sphalerite zinc selenide (+2.25% biaxial (001) strain at constant perpendicular cell length) was studied in DFT-PBE, where its CBM effective mass equals 0.09 m₀. Experimentally, unstrained ZnSe (F-43m) has an electron mass of 0.17 m_e.
Mg2SbI (P-3m1) was studied in r²SCAN+rVV10, where its CBM effective mass equals 0.51 m₀.
Within DFT-r2SCAN, TlYTe2 (R-3m) (on the lattice of KYTe2) is found to have a CBM effective mass of 0.62 m₀.
MgGeN2 (magnesium germanium nitride) (R-3m, no. 166) (+3% biaxial (0001) strain at constant perpendicular cell length) was studied in DFT-PBEsol, where its CBM effective mass equals 0.40 m₀.
ordered Ga0.5Al0.5P (R3m, no. 160) (cell parameters taken from InAlP2) was studied in DFT (LDA), where its CBM effective mass equals 0.10 m₀.
Within WC, Ba3PbSe4 (Pm-3m) is found to have a CBM effective mass of 0.18 m₀.
wurtzite BeO (P63mc) was studied in PBE+D3(BJ), where its CBM effective mass equals 0.55 m₀.
Within BLYP, pyrite-type MgSe2 is found to have a CBM effective mass of 0.69 m₀.